Calculated properties

When CuSO₄ (space group I4̄) (lattice parameters set to AgSO₄ values) is calculated with r2SCAN, the mean distance to the nearest neighbour is 1.560 Å and the mean distance from the Cu site to its 4 nearest neighbours is 1.957 Å. We ran HSE06+SOC on In0.1875Ga0.8125As/Ge0.96875Sn0.03125 on Ge(110) and found that its hole barrier from the first layer into the second is -0.534 eV, its theoretical first layer's gap is 1.057 eV and its theoretical second layer's gap is 0.579 eV. We ran r2SCAN+rVV10 on Ba₂TiS₄ (space group P2₁/c) and found that its formation energy is -2.13 eV per atom. We ran r2SCAN on the N 1s level in Zr₃Zn₃N (space group Fd3̄m) (reference: TiN, in space group 225) and found that its binding energy from the Fermi level is 396.91 eV, its binding energy shift is -0.26 eV, its initial state part of the shift is -0.27 eV and its screening part of the shift is 0.01 eV. We ran r2SCAN on IrPS (space group P213) and found that its gap slope with pressure is -12.5 meV/GPa, its theoretical gap slope with log volume is 2.55 eV, its theoretical least direct gap slope with log volume is -2.24 eV and its hydrostatic bulk modulus is 205 GPa. When Si at the P position in Ag₂Cd₃P₁₀ (space group R3m) (3a site (0, 0, 0.53), most favorable growth conditions for the defect) is calculated with r2SCAN with HSE06 band edges, the formation energy with Fermi level at valence band top (charge +1) is 1.42 eV, the formation energy with Fermi level at valence band top (charge 0) is 1.12 eV and the formation energy with Fermi level at valence band top (charge -1) is 1.69 eV. We ran r2SCAN on Sc3Ni2Ag3 (space group P-62m) and found that its unscreened plasma energy of free electrons is 3.88 eV, its least unscreened plasma energy over polarisations is 3.68 eV, its lowest plasmon is 11.12 eV, its plasmonic quality −ε1/ε2 at 633 nm is 0.38, its sunlight absorbed by an opaque piece is 39 % and its daylight through a 10 nm film is 31 %. When NaIn₂VF₆ (space group R3̄m) is calculated with r2SCAN+U, the effective density of valence states at 300 K is 1.1e+21 per cm³, the distance to the next valence band of its spin is 0.00 eV and the distance to the valence top of the other spin is 0.78 eV. When SrYIn2 (space group P4/mmm) is calculated with r2SCAN, the width of hyperbolic range is 0.00 eV and the mean interband ε2 from 800 to 2500 nm is 23. We ran PBEsol on CoPt₃ (space group C2/m) (under biaxial strain of +3.6% in the (001) plane) and found that its lowest optical phonon at the zone centre (negative if imaginary) is 73.75 cm⁻¹. We ran r2SCAN on Hf substituting for Ta in Ti2TaSb (space group P42/mmc) (1 in 8) and found that its density of states within about 0.4 eV of the Fermi level is 1.221 states/eV per atom. We ran r2SCAN+rVV10 on Be₂(AsO₄)(OH)·2H₂O (space group P2₁/c) and found that its rms displacement along one axis at 0 K (Be) is 0.063 Å, its rms displacement along one axis at 0 K (H) is 0.136 Å, its rms displacement along one axis at 0 K (As) is 0.038 Å and its rms displacement along one axis at 0 K (O) is 0.065 Å. When BaInI₃ (space group P6₃/m) is calculated with r2SCAN, the net magnetic moment is 0.00 μB per atom. When P6/mmm LaGa2(10-11) on I-42d MgSiAs2(100) is calculated with r2SCAN+rVV10, the shortest distance across is 2.42 Å and the interface dipole is -0.80 eV. When tetragonal scheelite BiVO₄ is calculated with revPBE, the electronic permittivity is 6.85. We ran PBEsol+SOC on RhNiSi₂ (space group P4mm) and found that its density of states within about 0.2 eV of the Fermi level is 0.344 states/eV per atom. We ran r2SCAN+rVV10 on Tl₄TeBrF (space group P2₁/m) and found that its electrons per atom (filled shells, Tl 6s) is 1.8, its band centre from the valence band top (filled shells, Tl 6s) is -4.82 eV, its electrons per atom (filled shells, Tl 6p) is 0.9, its band centre from the valence band top (filled shells, Tl 6p) is -3.66 eV, its electrons per atom (filled shells, Te 5s) is 1.7 and its band centre from the valence band top (filled shells, Te 5s) is -10.29 eV. We ran HSE06 on h-BN-type ZnO (space group P63/mmc) and found that its theoretical band gap is 2.69 eV. As measured, ZnO (P63mc) has a band gap of 3.37 eV (powder, 10 K, photoluminescence). We ran r2SCAN on Ti₅CO₂N₂ (space group R3̄m) and found that its interband ε2 (0.5 eV) is 85, its interband ε2 (0.75 eV) is 28, its interband ε2 (1 eV) is 17, its interband ε2 (1.25 eV) is 25, its interband ε2 (1.5 eV) is 12 and its interband ε2 (2 eV) is 5.2. We ran r2SCAN+rVV10 on orthorhombic Pd₂B (010) on orthorhombic YF₃ (111) (remark: this method failed a lab check: work of separation) and found that its work of separation is 0.665 J/m². When P-3m1 PtSe2(0001) on R-3m CaCN2(11-20) is calculated with r2SCAN+rVV10 (remark: this method failed a lab check: work of separation), the work of separation is 0.38 J/m². When a Bi-site vacancy in Sr₂Bi₂O₂S₃ (space group C2/m) is calculated with r2SCAN with HSE06 band edges (remark: further charges may be stable), the unpaired electrons (charge +3) is 0.00, the unpaired electrons (charge +1) is 0.00, the unpaired electrons (charge -2) is 1 and the unpaired electrons (charge -3) is 0.00. We ran r2SCAN on NbPd₂Pt₃ (space group P2₁/m) and found that its volume is 15.4 Å³ per atom. We ran r2SCAN on Sc₃Ir₇P₄ (space group C2/m) and found that its theoretical band gap with spin-orbit coupling is 0.00 eV.